Calculated properties

IrPtGe [F-43m, no. 216] by AM05+SOC => D(E) averaged from about 0.2 eV below to about 0.2 eV above EF 0.347 states/eV per atom, average vF 8.559 10⁵ m/s
Nb5In2 [C2/m, no. 12] by HISS => D(E) averaged from about 0.2 eV below to about 0.2 eV above EF 0.565 states/eV per atom
InAl2NAs2 [Cm, no. 8] by MS-B86bl => D(E) averaged from about 0.2 eV below to about 0.2 eV above EF 0.059 states/eV per atom
NbRu5Al4 [P4/mmm, no. 123], P = 6 GPa by DFT-HSE06 => D(E) averaged from about 0.2 eV below to about 0.2 eV above EF 0.329 states/eV per atom
FeTi2Ga2 [P4/mbm, no. 127] by DFT-PBEsol => D(E) averaged from about 0.2 eV below to about 0.2 eV above EF 0.617 states/eV per atom, spin polarisation in the vicinity of the Fermi level -0.02 %, max. atomic spin moment ms 1.575 μB
Mo2HfVN4 [R3m, no. 160] by DFT-PBEsol => D(E) averaged from about 0.2 eV below to about 0.2 eV above EF 0.511 states/eV per atom, spin polarisation in the vicinity of the Fermi level 11.96 %, max. atomic spin moment ms 0.545 μB
PdMgSn [F-43m, no. 216] by DFT-r2SCAN => D(E) averaged from about 0.2 eV below to about 0.2 eV above EF 0.413 states/eV per atom, average vF 10.30 10⁵ m/s
Zr2HgAl [Cmmm] by DFT-PBEsol => D(E) averaged from about 0.2 eV below to about 0.2 eV above EF 0.658 states/eV per atom, average vF 4.039 10⁵ m/s, total energy with respect to the P4/mmm structure 23.55 meV atom⁻¹
HfNi2Si2 [I4/mmm, no. 139] by rev-vdW-DF2+SOC => D(E) averaged from about 0.2 eV below to about 0.2 eV above EF 0.522 states/eV per atom
UNi2P2 [I4/mmm, no. 139], uniaxially strained by +0.75% along [110] by DFT-r2SCAN => D(E) averaged from about 0.2 eV below to about 0.2 eV above EF 0.758 states/eV per atom, spin polarisation in the vicinity of the Fermi level 42.29 %, max. atomic spin moment ms 2.118 μB
MoWIr2Co4 [Amm2, no. 38] by mBEEF => D(E) averaged from about 0.2 eV below to about 0.2 eV above EF 0.507 states/eV per atom, spin polarisation in the vicinity of the Fermi level 11.73 %, max. atomic spin moment ms 1.232 μB
LaPtAuIn [R3m, no. 160] by r2SCAN-L => D(E) averaged from about 0.2 eV below to about 0.2 eV above EF 0.592 states/eV per atom, average vF 5.691 10⁵ m/s
RuCuP [F-43m, no. 216] by AM05 => D(E) averaged from about 0.2 eV below to about 0.2 eV above EF 0.483 states/eV per atom, average vF 6.183 10⁵ m/s
BaMgAg2Si [I-4m2] by N12 => D(E) averaged from about 0.2 eV below to about 0.2 eV above EF 0.413 states/eV per atom
W3Mo [Immm, no. 71] by DFT-PBEsol => D(E) averaged from about 0.2 eV below to about 0.2 eV above EF 0.490 states/eV per atom, average vF 7.330 10⁵ m/s, direction-averaged Drude plasma frequency 7.733 eV, mean ρ0 × λ over crystal directions 7.651 10⁻¹⁶ Ω m²
SnGe9 [R3m, no. 160] by DFT-r2SCAN => D(E) averaged from about 0.2 eV below to about 0.2 eV above EF 0.025 states/eV per atom
TiNbTe [P4/nmm, no. 129], in the unit cell of TiNbSe by SOGGA => D(E) averaged from about 0.2 eV below to about 0.2 eV above EF 0.751 states/eV per atom
manganese aluminum (MnAl) [I41/amd, no. 141], (1 0 1) surface plane, 9.9 Å slab by DFT-PBEsol => D(E) averaged from about 0.2 eV below to about 0.2 eV above EF 0.759 states/eV per atom, spin polarisation in the vicinity of the Fermi level -20.72 %, max. atomic spin moment ms 3.399 μB
HfTiVTe6 [P3m1, no. 156], +0.8% biaxial strain parallel to (0001) by DFT (LDA) => D(E) averaged from about 0.2 eV below to about 0.2 eV above EF 0.582 states/eV per atom, spin polarisation in the vicinity of the Fermi level 42.58 %, max. atomic spin moment ms 1.321 μB
PtSi4C4Sn [P3m1] by DFT-HSE06 => D(E) averaged from about 0.2 eV below to about 0.2 eV above EF 0.136 states/eV per atom
D03 Fe3Ga [Fm-3m], at 2 GPa by DFT-PBEsol => D(E) averaged from about 0.2 eV below to about 0.2 eV above EF 0.827 states/eV per atom, average vF 2.560 10⁵ m/s, spin polarisation in the vicinity of the Fermi level -37.78 %, max. atomic spin moment ms 2.372 μB [experiment: Fe3Ga (Fm-3m) at ambient pressure: ordered moment = 2.5 μB (for Fe)]
Sc5Ru4In (1 0 1) [P4/mmm, no. 123], 9.4 Å slab by N12 => D(E) averaged from about 0.2 eV below to about 0.2 eV above EF 0.875 states/eV per atom
Sr5Al [R32], on the lattice of Sr5Mg by HSE12 (remark: doubtful: the average over energy may be far from the value at the Fermi level itself, and can even change the other way) => D(E) averaged from about 0.2 eV below to about 0.2 eV above EF 0.938 states/eV per atom
Sr2Y [I4/mmm, no. 139], in the unit cell of Sr2Ca by DFT (LDA) (remark: doubtful) => D(E) averaged from about 0.2 eV below to about 0.2 eV above EF 2.167 states/eV per atom
hcp titanium by BEEF-vdW => D(E) averaged from about 0.2 eV below to about 0.2 eV above EF 1.169 states/eV per atom, average vF 2.497 10⁵ m/s
NbW3RuC5 [P3m1, no. 156] by DFT-r2SCAN => D(E) averaged from about 0.2 eV below to about 0.2 eV above EF 0.244 states/eV per atom
NiRhAl2 [Imm2, no. 44], in the unit cell of NiAgAl2 by MS-PBEl => D(E) averaged from about 0.2 eV below to about 0.2 eV above EF 0.633 states/eV per atom, average vF 3.887 10⁵ m/s
HfZrAsP [P63mc, no. 186] by DFT-PBEsol => D(E) averaged from about 0.2 eV below to about 0.2 eV above EF 0.237 states/eV per atom, Voigt–Reuss–Hill shear modulus 83.64 GPa, Young's modulus (Voigt–Reuss–Hill average) 209.9 GPa, elastic stiffness c11 213.6 GPa, elastic stiffness c12 95.96 GPa, elastic stiffness c13 106.1 GPa
Ti2Al2C3 [C2/m, no. 12], under +4.5% shear between [001] and [010] by DFT-r2SCAN => D(E) averaged from about 0.2 eV below to about 0.2 eV above EF 0.334 states/eV per atom, strain energy Es 8.009 meV atom⁻¹, τ_shear 5.034 GPa
CoPt [P-3m1, no. 164], in the unit cell of CoNi by DFT-r2SCAN => D(E) averaged from about 0.2 eV below to about 0.2 eV above EF 0.504 states/eV per atom, average vF 6.476 10⁵ m/s, spin polarisation in the vicinity of the Fermi level -43.86 %, max. atomic spin moment ms 1.837 μB [experiment: unstrained CoPt (CuAuI type, P4/mmm): ordered moment = 1.6 μB (for Co, ordered)]
Y3PdAl5 (10-10) [P-62m, no. 189], 18.1 Å slab by DFT-PBEsol => D(E) averaged from about 0.2 eV below to about 0.2 eV above EF 0.574 states/eV per atom
EuPtAgGe2 [I-4m2, no. 119] by DFT-PBEsol (remark: not the ground state) => D(E) averaged from about 0.2 eV below to about 0.2 eV above EF 1.435 states/eV per atom, spin polarisation in the vicinity of the Fermi level 66.14 %, Voigt–Reuss–Hill shear modulus 35.75 GPa, Young's modulus (Voigt–Reuss–Hill average) 95.67 GPa, elastic stiffness c11 148.3 GPa, elastic stiffness c12 48.71 GPa